Simulation summary

At the DFT-PBEsol level, FeVSb (space group F-43m, #216) shows a lowest optical-branch frequency at the BZ center (negative for an imaginary mode) of 223.1 1/cm, an average κ_L at room temperature of 23.91 W m⁻¹ K⁻¹ and an average lattice thermal conductivity of the isotopically pure crystal at room temperature of 24.15 W m⁻¹ K⁻¹. As measured, it has a thermal conductivity of 13 W/(m K) (300 K).
At the r2SCAN+U level, MgZnNiF6 (space group P-31c) (at 600 K) shows a phonon thermal conductivity (κ_ph) of 3.4 W m⁻¹ K⁻¹, an isotope-pure lattice thermal conductivity (LTC) of 3.4 W m⁻¹ K⁻¹, a phonon thermal conductivity κ_ph in grains of size 100 nm of 2.8 W m⁻¹ K⁻¹, a thermal diffusivity α (lattice only) of 0.93 mm²/s, a heat capacity at constant volume (C_v) of 3.62 MJ/(m³ K) and a C_v-weighted anharmonic phonon linewidth as % of frequency of 4.7.
At the r2SCAN+rVV10 level, AgYCaTe3 (space group Cmcm, #63) shows a nearest-neighbour Ag–Te distance of 2.76 angstrom, a nearest-neighbour Y–Te distance of 3.09 angstrom and a nearest-neighbour Ca–Te distance of 3.22 angstrom.
At the r2SCAN+rVV10 level, C6H10GdN3O11P2 (space group C2/c, #15) shows a spin splitting between the valence band edges of 0.03 eV and an opposite-spin conduction band edge above the CBM of 0.01 eV.
According to DFT-HSE06, Zn3CdSe3Te (space group Cm, #8) (uniaxial [001] strain of -1.5%) has a distance from Te to its farthest first-shell neighbor of 2.737 angstrom and a mean ε_trans of 0.439 %.
According to DFT-r2SCAN, SnCuNi2 (space group I4/mmm, #139) (ε_biax = -1% in the (001) plane) (remark: without LO-TO splitting) has a highest optical phonon frequency at Γ of 245 1/cm.
According to DFT-PBEsol, Pd6FeTa (space group P4/mmm, #123) has a max. current spin polarization P_max over all directions (e–ph scattering only) of 0.00 %, a magnitude of the average transport spin polarization (electron–phonon scattering only) of 0.00 % and an electrical resistivity due to phonon scattering at room temperature along the least resistive direction of 21.75 μΩ-cm.
According to DFT-r2SCAN, Ta5Nb4Au (space group P4/mmm) has an imaginary dielectric function ε_2 (interband only) at 0.5 eV of 131, an imaginary dielectric function ε_2 (interband only) at 0.75 eV of 73, an imaginary dielectric function ε_2 (interband only) at 1 eV of 42, an imaginary dielectric function ε_2 (interband only) at 1.25 eV of 35, an imaginary dielectric function ε_2 (interband only) at 1.5 eV of 23 and an imaginary dielectric function ε_2 (interband only) at 2 eV of 14.